Researchers measured Mn5Si2 (low-temperature, Mn5Si2 type, P41212, Z = 8) and found that its cell volume V is 691.8 Å³, or 12.35 Å³ per atom. When Ba2TmTaO6 (Fm-3m, Z = 4, experimental value quoted from Doi and Hinatsu) is measured, the cell volume V is 594 Å³, or 14.85 Å³ per atom.